Calculated properties

PET-OMAD-S (machine-learned potential) run on hexagonal zinc monoselenide (ZnSe) finished: lowest zone-centre optic mode frequency (negative when imaginary) = 54.04 cm-1, αV/3 (300 K) = 8.962 ×10⁻⁶ K⁻¹, linear thermal expansion coefficient perpendicular to the c axis at 300 K = 9.161 ×10⁻⁶ K⁻¹, αc at 300 K = 8.562 ×10⁻⁶ K⁻¹, mean Gruneisen parameter ⟨γ⟩ (300 K) = 0.974, CP(T = 300 K) = 47.70 J/(mol K); vs observed: ZnSe (F-43m): linear thermal expansion coefficient 7 10⁻⁶/K (298 K, approximate value), linear thermal expansion coefficient 7.57 10⁻⁶/K (polycrystal, 293 to 443 K), linear thermal expansion coefficient 7.6 10⁻⁶/K (300 K), heat capacity 49 J/(mol K) (300 K); ZnSe (zincblende, F-43m): Grüneisen parameter 0 (low-temperature limit, from thermal expansion)
PET-OMAD-S (machine-learned potential) run on NaSe2Y [R-3m] finished: lowest zone-centre optic mode frequency (negative when imaginary) = 117.5 cm-1, αV/3 (300 K) = 25.43 ×10⁻⁶ K⁻¹, linear thermal expansion coefficient perpendicular to the c axis at 300 K = 7.755 ×10⁻⁶ K⁻¹, αc at 300 K = 60.77 ×10⁻⁶ K⁻¹, mean Gruneisen parameter ⟨γ⟩ (300 K) = 1.790, CP(T = 300 K) = 100.08 J/(mol K)
PET-OMAD-S (machine-learned potential) run on Al2NP [R-3m] finished: lowest zone-centre optic mode frequency (negative when imaginary) = 229.5 cm-1, αV/3 (300 K) = 12.19 ×10⁻⁶ K⁻¹, linear thermal expansion coefficient perpendicular to the c axis at 300 K = 16.09 ×10⁻⁶ K⁻¹, αc at 300 K = 4.398 ×10⁻⁶ K⁻¹, mean Gruneisen parameter ⟨γ⟩ (300 K) = 1.986, CP(T = 300 K) = 84.24 J/(mol K)
PET-OMAD-S (machine-learned potential) run on antifluorite Mg2Sn [Fm-3m], at 1 GPa finished: lowest zone-centre optic mode frequency (negative when imaginary) = 190.6 cm-1, αV/3 (300 K) = 16.57 ×10⁻⁶ K⁻¹, mean Gruneisen parameter ⟨γ⟩ (300 K) = 1.467, CP(T = 300 K) = 72.24 J/(mol K), standard entropy at 298.15 K = 104.58 J/(mol K); vs observed: Mg2Sn (Fm-3m) at ambient pressure: linear thermal expansion coefficient 16 10⁻⁶/K (300 K), Grüneisen parameter 1.27 (high-temperature value, thermal expansion), heat capacity 72.5 J/(mol K) (300 K), standard entropy 101.5 J/(mol K) (298 K)
DFT-PBEsol run on chalcopyrite CuGaSe2 [I-42d] finished: lowest zone-centre optic mode frequency (negative when imaginary) = 63.82 cm-1, αV/3 (300 K) = 7.801 ×10⁻⁶ K⁻¹, mean Gruneisen parameter ⟨γ⟩ (300 K) = 0.901, CP(T = 300 K) = 95.00 J/(mol K), standard entropy at 298.15 K = 144.84 J/(mol K); vs observed: linear thermal expansion coefficient 13.1 10⁻⁶/K (in the basal plane, 295 K)
DFT-PBEsol run on alpha-molybdenum diboride (MoB2) [P6/mmm], at 20 GPa finished: lowest zone-centre optic mode frequency (negative when imaginary) = 339.4 cm-1, αV/3 (300 K) = 6.802 ×10⁻⁶ K⁻¹, mean Gruneisen parameter ⟨γ⟩ (300 K) = 2.460, CP(T = 300 K) = 49.35 J/(mol K), standard entropy at 298.15 K = 47.91 J/(mol K); vs observed: MoB2 (AlB2 type, P6/mmm) at ambient pressure: linear thermal expansion coefficient 7.7 10⁻⁶/K
DFT-PBEsol run on CuTi [Pnma] finished: lowest zone-centre optic mode frequency (negative when imaginary) = 53.10 cm-1, αV/3 (300 K) = 12.63 ×10⁻⁶ K⁻¹, mean Gruneisen parameter ⟨γ⟩ (300 K) = 1.697, CP(T = 300 K) = 49.32 J/(mol K), standard entropy at 298.15 K = 66.18 J/(mol K)
DFT-PBEsol run on AlAs4Ga3 [P-4m2] finished: lowest zone-centre optic mode frequency (negative when imaginary) = 67.85 cm-1, αV/3 (300 K) = 5.623 ×10⁻⁶ K⁻¹, mean Gruneisen parameter ⟨γ⟩ (300 K) = 0.706, CP(T = 300 K) = 184.32 J/(mol K), standard entropy at 298.15 K = 253.68 J/(mol K)
DFT-PBEsol run on IrNb3 [Pm-3n] finished: lowest zone-centre optic mode frequency (negative when imaginary) = 109.9 cm-1, αV/3 (300 K) = 5.421 ×10⁻⁶ K⁻¹, mean Gruneisen parameter ⟨γ⟩ (300 K) = 1.634, CP(T = 300 K) = 97.04 J/(mol K), standard entropy at 298.15 K = 132.72 J/(mol K)
DFT-PBEsol run on CdS2Zn [P-4m2] finished: lowest zone-centre optic mode frequency (negative when imaginary) = 61.85 cm-1, average high-frequency dielectric constant = 6.276, αV/3 (300 K) = 5.365 ×10⁻⁶ K⁻¹, mean Gruneisen parameter ⟨γ⟩ (300 K) = 0.646, CP(T = 300 K) = 91.68 J/(mol K), standard entropy at 298.15 K = 131.84 J/(mol K)
DFT-PBEsol run on magnesium germanium diarsenide (MgGeAs2) [I-42d] finished: lowest zone-centre optic mode frequency (negative when imaginary) = 62.50 cm-1, αV/3 (300 K) = 3.513 ×10⁻⁶ K⁻¹, mean Gruneisen parameter ⟨γ⟩ (300 K) = 0.385, CP(T = 300 K) = 92.40 J/(mol K), standard entropy at 298.15 K = 133.36 J/(mol K)
DFT-PBEsol run on L12 TiPd3 [Pm-3m] finished: lowest zone-centre optic mode frequency (negative when imaginary) = 143.4 cm-1, αV/3 (300 K) = 10.08 ×10⁻⁶ K⁻¹, mean Gruneisen parameter ⟨γ⟩ (300 K) = 2.296, CP(T = 300 K) = 97.48 J/(mol K), standard entropy at 298.15 K = 132.32 J/(mol K)
DFT-PBEsol run on 1T-platinum ditelluride (PtTe2) finished: lowest zone-centre optic mode frequency (negative when imaginary) = 105.7 cm-1, αV/3 (300 K) = 10.81 ×10⁻⁶ K⁻¹, mean Gruneisen parameter ⟨γ⟩ (300 K) = 1.163, CP(T = 300 K) = 74.19 J/(mol K), standard entropy at 298.15 K = 122.10 J/(mol K); vs observed: linear thermal expansion coefficient 27 10⁻⁶/K (Cd(OH)2 type, powder, along c, 293 to 864 K, high-temperature X-ray diffraction), heat capacity 75.51 J/(mol K) (301 K), standard entropy 122 J/(mol K) (298.15 K, relaxation and adiabatic calorimetry from 2 K)
PET-OMAD-S (machine-learned potential) run on C3HfZr2 [I4/mmm] finished: lowest zone-centre optic mode frequency (negative when imaginary) = 133.8 cm-1, αV/3 (300 K) = 4.415 ×10⁻⁶ K⁻¹, mean Gruneisen parameter ⟨γ⟩ (300 K) = 1.190, CP(T = 300 K) = 115.38 J/(mol K), standard entropy at 298.15 K = 114.18 J/(mol K)
PET-OMAD-S (machine-learned potential) run on epsilon-TiH2 [I4/mmm], at 9 GPa finished: lowest zone-centre optic mode frequency (negative when imaginary) = 1221 cm-1, αV/3 (300 K) = 5.777 ×10⁻⁶ K⁻¹, mean Gruneisen parameter ⟨γ⟩ (300 K) = 1.346, CP(T = 300 K) = 26.184 J/(mol K), standard entropy at 298.15 K = 25.806 J/(mol K); vs observed: TiH2 (Fm-3m) at ambient pressure: linear thermal expansion coefficient 12.53 10⁻⁶/K (powder, 303 to 673 K, in-situ EXAFS); TiH2 (I4/mmm) at ambient pressure: heat capacity 30.3 J/(mol K) (298.15 K), standard entropy 29.7 J/(mol K) (298.15 K)
PET-OMAD-S (machine-learned potential) run on Heusler AlCu2Zr [Fm-3m] finished: lowest zone-centre optic mode frequency (negative when imaginary) = 128.6 cm-1, αV/3 (300 K) = 13.05 ×10⁻⁶ K⁻¹, mean Gruneisen parameter ⟨γ⟩ (300 K) = 1.879, CP(T = 300 K) = 95.76 J/(mol K), standard entropy at 298.15 K = 136.04 J/(mol K)
DFT-PBEsol run on VPd2 [Immm] finished: lowest zone-centre optic mode frequency (negative when imaginary) = 141.0 cm-1, αV/3 (300 K) = 9.453 ×10⁻⁶ K⁻¹, mean Gruneisen parameter ⟨γ⟩ (300 K) = 2.187, CP(T = 300 K) = 73.44 J/(mol K), standard entropy at 298.15 K = 95.88 J/(mol K)
DFT-PBEsol run on beryllium (Be) [P6_3/mmc] finished: lowest zone-centre optic mode frequency (negative when imaginary) = 474.1 cm-1, αV/3 (300 K) = 10.05 ×10⁻⁶ K⁻¹, linear thermal expansion coefficient perpendicular to the c axis at 300 K = 11.33 ×10⁻⁶ K⁻¹, αc at 300 K = 7.499 ×10⁻⁶ K⁻¹, mean Gruneisen parameter ⟨γ⟩ (300 K) = 1.138, CP(T = 300 K) = 15.69 J/(mol K); vs observed: linear thermal expansion coefficient 11.3 10⁻⁶/K (polycrystal, 298 K, CRC Handbook value), linear thermal expansion coefficient 12.4 10⁻⁶/K (in the basal plane, 300 K), linear thermal expansion coefficient 11 10⁻⁶/K (A3, single crystal, along c), Grüneisen parameter 1.2, heat capacity 15.84 J/(mol K) (293 K)
DFT-PBEsol run on Heusler AlNbRu2, at 3 GPa finished: lowest zone-centre optic mode frequency (negative when imaginary) = 209.4 cm-1, αV/3 (300 K) = 5.718 ×10⁻⁶ K⁻¹, mean Gruneisen parameter ⟨γ⟩ (300 K) = 1.716, CP(T = 300 K) = 90.88 J/(mol K), standard entropy at 298.15 K = 101.32 J/(mol K)
DFT-PBEsol run on tantalum diphosphide (TaP2) [C2/m] finished: lowest zone-centre optic mode frequency (negative when imaginary) = 139.8 cm-1, αV/3 (300 K) = 5.044 ×10⁻⁶ K⁻¹, mean Gruneisen parameter ⟨γ⟩ (300 K) = 1.155, CP(T = 300 K) = 64.80 J/(mol K), standard entropy at 298.15 K = 67.92 J/(mol K)
DFT-PBEsol run on β-cristobalite SiO2 [I-42d] finished: lowest zone-centre optic mode frequency (negative when imaginary) = 125.7 cm-1, mean Gruneisen parameter ⟨γ⟩ (300 K) = 0.439, CP(T = 300 K) = 45.45 J/(mol K), standard entropy at 298.15 K = 42.84 J/(mol K); vs observed: SiO2 (low quartz, P3121): heat capacity 44.7 J/(mol K) (298 K); SiO2 (tridymite): standard entropy 43.35 J/(mol K) (298 K); SiO2 (α, hexagonal, P3121): Grüneisen parameter 0.7 (high-temperature value, thermal expansion)
DFT-PBEsol run on AlBN2 [R3m] finished: lowest zone-centre optic mode frequency (negative when imaginary) = 300.7 cm-1, αV/3 (300 K) = 4.827 ×10⁻⁶ K⁻¹, linear thermal expansion coefficient perpendicular to the c axis at 300 K = 6.999 ×10⁻⁶ K⁻¹, αc at 300 K = 0.483 ×10⁻⁶ K⁻¹, mean Gruneisen parameter ⟨γ⟩ (300 K) = 1.362, CP(T = 300 K) = 53.04 J/(mol K)
DFT-PBEsol run on C2HfTi [P4/mmm] finished: lowest zone-centre optic mode frequency (negative when imaginary) = 227.2 cm-1, αV/3 (300 K) = 5.950 ×10⁻⁶ K⁻¹, linear thermal expansion coefficient perpendicular to the c axis at 300 K = 5.970 ×10⁻⁶ K⁻¹, αc at 300 K = 5.909 ×10⁻⁶ K⁻¹, mean Gruneisen parameter ⟨γ⟩ (300 K) = 1.672, CP(T = 300 K) = 73.76 J/(mol K)
DFT-PBEsol run on wurtzite cadmium monosulfide (CdS) [P6_3mc] finished: lowest zone-centre optic mode frequency (negative when imaginary) = 44.10 cm-1, αV/3 (300 K) = 3.558 ×10⁻⁶ K⁻¹, mean Gruneisen parameter ⟨γ⟩ (300 K) = 0.423, CP(T = 300 K) = 46.34 J/(mol K), standard entropy at 298.15 K = 72.84 J/(mol K); vs observed: linear thermal expansion coefficient 4 10⁻⁶/K (wurtzite), Grüneisen parameter 0.49 (298 K), heat capacity 47.38 J/(mol K) (300 K, handbook value), standard entropy 69 J/(mol K) (298 K)